Simulation summary

Formula & Symmetry & System & measured & Functional & Remark & Result \\
\hline
monoclinic Mg$_3$Ta$_2$O$_8$ & C2/c & - & - & DFT (r2SCAN) & - & effective mass of holes at 14° to the a-axis 3.1 m_0; hole effective mass along b 4.6 m_0; m$_h$ at 14° to the (001) plane normal 9.9 m_0 \\
trigonal RbZn$_2$F$_6$ & P$\bar{3}$1m & - & - & DFT (r2SCAN) & - & magnetic polarization J 0.079 T; spin polarization at the Fermi level -100 % \\
orthorhombic MgAuZn & Cmcm & - & - & DFT (r2SCAN) & - & ΔE$_f$ -0.4 eV per atom \\
sternbergite (AgFe2S3) & Cmce & - & - & r2SCAN and HSE06 & - & optical permittivity ε$_{opt}$ 7.83; phonon contribution to the static permittivity 2.52; refractive index 2.80; double refraction 0.519; optical reflectivity at photon energies below E$_g$ 0.224; electronic dipole polarizability 20.5 Å³ per formula unit \\
triclinic CuCr$_2$O$_6$ & P$\bar{1}$ & - & - & r2SCAN+U & - & average volume per atom 12 A^3/atom \\
benitoite (BaTiSi$_3$O$_9$) & - & - & - & HSEsol & - & calculated band-gap energy 5.2 eV \\
monoclinic Ag$_7$Ga$_3$ & C2/m & - & - & DFT (r2SCAN) & - & maximum ρλ over the transport axes 13.4 ×10⁻¹⁶ Ω m² \\
hexagonal YNiGe & P6$_3$/mmc & at the lattice parameters of LaNiGe & - & PBEsol+DMFT & - & largest persistent d-electron local moment in the paramagnet 0.098 Bohr magnetons; largest unscreened (instantaneous) d-shell local moment 1.004 Bohr magnetons; m*/m$_{band}$ 1.249 \\
monoclinic Na$_2$MnZr$_2$Se$_6$ & C2/m & - & - & r2SCAN+rVV10 & - & Curie–Weiss θ -23 K \\
LaPd4Zn8 & I4/mmm & - & - & DFT (r2SCAN) & - & CIELAB lightness L* 83; CIELAB a* (+ red, − green) 2; yellowness (b*) 8; chroma C* 8 \\
rhombohedral ThMgAsN & R$\bar{3}$m & - & - & r2SCAN shifted to the HSE06 gap & - & n(0) 2.83; optical permittivity ε$_{opt}$ 8.02; n at 589 nm 3.11; birefringence in the long-wavelength limit 0.181; birefringence (λ = 589 nm) 0.309; photon energy at which the direct absorption coefficient reaches 1 μm⁻¹ 2.19 eV \\
Zr2N & P42/mnm & - & - & PET-OMAD-S (machine-learned potential) & without LO-TO splitting & highest-frequency Γ mode without LO–TO splitting 527 cm-1 \\
monoclinic Cu(BF$_4$)$_2$ & C2/m & (100) face, F termination above B, F and 2 F, from the bulk band edges & - & hybrid DFT (HSE06) & - & valence band maximum below the vacuum level 11.8 eV \\
monoclinic C$_{13}$H$_7$F$_6$N$_5$ & C2/c & - & - & r2SCAN+rVV10 & - & NN C–H separation 1.08 Å; NN C–N separation 1.33 Å; NN C–F separation 1.34 Å; d$_{NN}$(N–N) 1.35 Å \\
orthorhombic Ni$_2$GaO$_2$(BO$_3$) & Pbam & - & volume 9.27 Å³/atom (diffraction) & r2SCAN+U & - & average volume per atom 9 A^3/atom \\
tetragonal Sr$_2$GaO$_4$ & I4/mmm & - & - & DFT (r2SCAN) & - & mass density 5.405 g/cm3; average nearest-neighbor distance ⟨d$_{NN}$⟩ 2.117 Å; unit cell dimension a 3.888 Å; unit-cell edge length c 12.56 Å; average distance from the Ga site to its 6 nearest neighbors 1.967 Å \\
trigonal RbKSn$_2$Bi$_2$ & P3m1 & - & - & r2SCAN+rVV10 & - & average atomic basin volume of rubidium from Bader analysis 31.8 Å3; average atomic basin volume of potassium from Bader analysis 24.1 Å3; average atomic basin volume of tin from Bader analysis 42.0 Å3; average atomic basin volume of bismuth from Bader analysis 46.8 Å3 \\
Cu2GaAlTe4 & I-4 & Cu vacancy, site 2c at 0 0.5 0.25 & - & r2SCAN+rVV10 with HSE06 band edges & - & charge-state transition level (0/-) referenced to the VBM 0.04 eV; charge-state transition level (0/-) under the CBM 1.55 eV \\
CdI2-type TiTe$_2$ & - & - & - & DFT (r2SCAN) & - & electron-phonon coupling strength 0.29; relative contribution of the three lowest phonon branches to λ 20 %; T$_c$ 0.00 K; superconducting Tc from anisotropic theory 0.00 K; γ (with electron-phonon mass enhancement) 3.6 mJ/(K² mol of formula units); density of states at the Fermi level for both spins 0.39 per eV per atom \\
orthorhombic Y$_2$W$_3$O$_{12}$ & Pba2 & - & - & DFT (r2SCAN) & - & largest principal value of the lattice thermal conductivity tensor at 300 K calculated with the r²SCAN functional 1.06 W/m-K \\
triclinic C$_{13}$H$_{11}$NO$_5$ & P$\bar{1}$ & - & - & r2SCAN+rVV10 & - & V$_{zz}$ at the N nucleus 2.42 ×10²¹ V/m²; EFG asymmetry (N) 0.39; magnitude of e²qQ/h at the N site 1.19 MHz; highest ν$_{NQR}$(N) 1.01 MHz \\
CuCoCl3 & C2/m & - & - & r2SCAN+U+rVV10 & - & magnetic moment 0.0 μ_B/atom \\
cubic Ba$_2$ScTiO$_6$ & Fm$\bar{3}$m & - & - & DFT (r2SCAN) & doubtful: two programs disagree under PBEsol & magnetic moment 0.1 μ_B/atom \\
Cu2ZrAl & P63/mmc & - & - & DFT (r2SCAN) & - & ΔE$_f$ -0.4 eV per atom \\
CeZr2GeO8 & I-42m & (001) surface & - & DFT (r2SCAN) & - & γ$_{surf}$ 1.1 J m⁻² \\
monoclinic Tl$_3$TiCl$_6$ & P2$_1$/c & - & - & r2SCAN+U+rVV10 & - & average spin moment m$_s$ per Ti site including the moments it induces 1 Bohr magnetons \\
triclinic C$_{15}$H$_{11}$AgCl$_3$N$_5$O$_3$ & P$\bar{1}$ & - & - & r2SCAN+rVV10 & - & average volume per atom 11 A^3/atom \\
cubic Laves phase LaAl2 & Fd-3m & (111) surface, ending in Al over La & - & DFT (r2SCAN) & - & work function φ 3.4 eV \\
Rb3RuO3 & Cmcm & - & - & DFT (r2SCAN) & - & ΔE$_f$ -1.3 eV per atom \\
tetragonal Y$_2$AgAu$_3$Al$_4$ & P$\bar{4}$m2 & - & - & PBEsol + spin-orbit coupling & - & TCR at 300 K 0.36 % per K; electrical resistivity at 77 K 3.8 μΩ·cm; 8 nm wire resistivity at 300 K along the best of three axes 28 μΩ·cm; current-weighted carrier mean free path ℓ (300 K) 6.7 nm; Drude scattering time τ at 300 K 10 fs; electronic part of the thermal conductivity at 300 K derived from the electrical resistivity via the W–F law 35 W/m-K \\
Fm$\bar{3}$m Pt(111) grown on Pm$\bar{3}$m BaZrO$_3$(110), lattice match 3 & - & - & - & r2SCAN+rVV10 & - & minimum interfacial distance 2.00 Å; dipole potential step across the interface 1.53 eV \\
YWMnSi2 & I-4m2 & - & - & DFT (r2SCAN) & - & calculated E$_g$^SOC 0.00 eV \\